formula & space group & case & measured & functional & remark & result \\
\hline
orthorhombic InNi$_2$P & Pmmn & - & - & r²SCAN & - & elastic stiffness C44 75.4 GPa; elastic stiffness C55 21.6 GPa; elastic stiffness C66 93.1 GPa \\
orthorhombic Al$_3$Zn$_8$Ca$_3$ & Immm & - & - & r²SCAN & - & elastic stiffness C11 131 GPa; elastic stiffness C12 56.7 GPa; elastic stiffness C13 23.0 GPa; elastic stiffness C22 86.9 GPa; elastic stiffness C23 41.2 GPa; elastic stiffness C33 127 GPa \\
monoclinic TaLaBa$_2$O$_6$ & P2$_1$/c & F substituting for O (F$_\text{O}$), site 4e, (x, y, z) = (0.2, 0.0, 0.27), μ limit with the lowest defect E$_{form}$ & - & r2SCAN with HSE06 band edges & further charges may be stable & ΔH$_f$ (E$_F$ = E$_{VBM}$ + E$_g$/2) -0.85 eV \\
tetragonal BiPd$_4$Pt$_4$(100) surface & I4/mmm & film thickness 4.2 Å & - & MACE-MPA-0 (machine-learned potential) & - & surface energy 1.57 J/m² \\
cubic VCu$_3$Te$_4$ & P$\bar{4}$3m & - & - & HSE & - & mean atomic volume 26.7 A^3/atom \\
L21 InMnNi$_2$ & - & - & ordered moment = 3.7 μB (for Mn, 15 K, XMCD), saturation moment per atom = 1.11 μB (L2_1) & r²SCAN & - & largest local moment 3.86 Bohr magnetons; magnetic polarization J 1.04 T; magnitude of the spin polarization at the Fermi level 59 %; energy change from FM to the most stable non-FM ordering 32 meV per magnetic atom \\
KCrBrCl2 & P4/mmm & - & - & r2SCAN+U+rVV10 & - & zz component of the K electric-field-gradient tensor in its principal axis system 0.46 ×10²¹ V/m²; η$_Q$(K) 0.00; magnitude of the K quadrupole coupling constant 0.666 MHz; max. NQR freq. (K) 0.333 MHz; zz component of the Br electric-field-gradient tensor in its principal axis system 23.2 ×10²¹ V/m²; η$_Q$(Br) 0.00 \\
CoAlO3 & R-3 & at 600 K & - & r2SCAN+U & - & frequency below which phonons contribute 50% of κ$_L$ 147 1/cm; frequency below which phonons contribute 90% of κ$_L$ 346 1/cm \\
orthorhombic In$_6$Ba$_4$O$_{13}$ & Iba2 & - & - & HSEsol & - & calculated minimum direct band gap 1.68 eV; theoretical density 6.83 g cm⁻³; decomposition energy (negative if stable) 34 meV atom⁻¹ \\
Pt2As & C2/m & - & - & r²SCAN & - & absorption cross section per particle volume (C$_{abs}$/V) for a small sphere immersed in water, 400 to 700 nm 14 μm²/μm³; absorption cross section per particle volume (C$_{abs}$/V) for a small sphere immersed in water, 700 to 1350 nm 4.5 μm²/μm³ \\
monoclinic TaAlCaO$_5$ & C2/c & Li substituting for Ca (Li$_\text{Ca}$) & - & r2SCAN with HSE06 band edges & - & full width at half maximum of the emission band at 300 K for electron capture at charge 0 0.79 eV \\
Sr2InBi5 & I4/mmm & - & - & r2SCAN+rVV10 & - & width of the energy range where the principal components of Re ε differ in sign 0.00 eV; mean imaginary dielectric constant ε₂ due to interband transitions at wavelengths of 800 to 2500 nm 55 \\
tetragonal SnInPd$_2$Ba & P4/nmm & - & - & r²SCAN & - & Ba 5d contribution to N(E$_F$) in states per eV per Ba atom 0.68; Pd 4d contribution to N(E$_F$) in states per eV per Pd atom 0.26; In 5s contribution to N(E$_F$) in states per eV per In atom 0.046; In 5p contribution to N(E$_F$) in states per eV per In atom 0.89; Sn 5s contribution to N(E$_F$) in states per eV per Sn atom 0.054; Sn 5p contribution to N(E$_F$) in states per eV per Sn atom 0.77 \\
LuThSi2 & C2/c & (221) surface & - & r²SCAN & - & surface energy 1.11 J/m² \\
Ti8CN & Fm-3m & - & - & HISS & - & compression modulus 179 GPa \\
KHCO2 & Cmcm & - & - & r²SCAN & - & electron effective mass 2.00 m_e \\
cubic RhTi$_3$ & Pm$\bar{3}$n & - & - & GGA-PBEsol & - & density of states N(E) averaged over approximately E$_F$ ± 0.2 eV 1.470 states/eV per atom \\
P63/mmc Ti(10-10) on Pn-3m SiC2N4(100), fit 2 & - & - & - & r2SCAN+rVV10 & - & minimum interfacial distance 1.94 Å; interface dipole -0.531 eV \\
NaLi7Mg4Cd4Bi8 & Cm & - & - & r2SCAN+rVV10 & - & theoretical density 6.00 g cm⁻³; decomposition energy (negative if stable) 35 meV atom⁻¹; crystal binding energy relative to isolated atoms 2.28 eV/atom \\
ilmenite-type TiNiO$_3$ & - & ε_[0001] = -1%, uniaxial & - & SevenNet-l3i5 (machine-learned potential) & not the ground state & lowest zone-centre optic mode frequency (negative when imaginary) 169.3 1/cm \\
trigonal Zn$_2$CaSb$_2$ & P$\bar{3}$m1 & - & - & r2SCAN+rVV10 & - & conduction-band effective mass parallel to the ab plane 0.097 m_e; electron effective mass along c 3.1 m_e \\
orthorhombic Cu$_5$W & Cmmm & - & - & GGA-PBEsol & - & lowest zone-centre optic mode frequency (negative when imaginary) 122.1 1/cm \\
tetragonal Au$_4$AgCu$_5$ & P4/mmm & - & - & r²SCAN & - & density of states at the Fermi energy including spin-orbit interaction 0.29 per eV per atom \\
tetragonal Ti$_8$Sb & I4/mmm & - & - & r²SCAN & - & theoretical density 5.29 g cm⁻³; decomposition energy (negative if stable) 45 meV atom⁻¹; crystal binding energy relative to isolated atoms 4.60 eV/atom; total DOS at the Fermi energy 1.11 per eV per atom \\